Calculated properties

monoclinic AuNpI6 (C2/m) | hybrid DFT (HSE06) | calculated VBM–CBM gap: 0.40 eV
trigonal ordered Sn0.5Ge0.5Pb2 (P3m1) | DFT (PBEsol) | calculated VBM–CBM gap: 0.00 eV
In1.25Al0.75O3 (R-3c), configurationally random alloy | hybrid DFT (HSE06) | calculated VBM–CBM gap: 3.57 eV
monoclinic NaSbS2 (C2/m), -1.5% biaxial strain in the (001) plane | HSE06@PBE | calculated VBM–CBM gap: 0.76 eV [lab value: NaSbS2 (C2/c): optical gap 1.73 eV (at room temperature, by diffuse reflectance, on a powder)]
H4SnNBr3 (R3) | sX-LDA | calculated VBM–CBM gap: 1.42 eV
rhombohedral Ba2PdAu6Si (R-3m) | hybrid DFT (HSE06) | calculated VBM–CBM gap: 0.00 eV
HfGeSe3 (Pnma) | hybrid DFT (HSE06) | calculated VBM–CBM gap: 1.31 eV
monoclinic PdGeTe4 (P2/m) | hybrid DFT (HSE06) | calculated VBM–CBM gap: 0.00 eV
cubic Ca4Ga6O13 (I-43m), on the lattice of Ca4Al6O13 | hybrid DFT (HSE06) | calculated VBM–CBM gap: 5.07 eV
orthorhombic BaSr2Tc3O9 (Imma) | hybrid DFT (HSE06) | calculated VBM–CBM gap: 2.76 eV
Sb4As2TeS3 (Cm), -0.8% uniaxial strain along [010] | HSE06+D3 | calculated VBM–CBM gap: 0.58 eV
orthorhombic C2H4S2 (Pna21), +2.25% shear strain between [010] and [100] | r2SCAN+D4 (remark: doubtful: the cell may not be fully relaxed) | calculated VBM–CBM gap: 2.20 eV
orthorhombic MnPtNi4 (Cmmm), -1.5% uniaxial strain along [100] | DFT (r2SCAN) | calculated VBM–CBM gap: 0.00 eV
hexagonal Y3O (P6322) | DFT (PBEsol) | calculated VBM–CBM gap: 0.00 eV
cubic PdSe2 (Pa-3), at 5 GPa | hybrid DFT (HSE06) | calculated VBM–CBM gap: 0.00 eV [lab value: PdSe2 (Pbca) at ambient pressure: band gap 0.4 eV (powder, resistivity)]
orthorhombic LaGaOS2 (Pbcm) | hybrid DFT (HSE06) | calculated VBM–CBM gap: 3.04 eV [lab value: band gap 3.0 eV (diffuse reflectance)]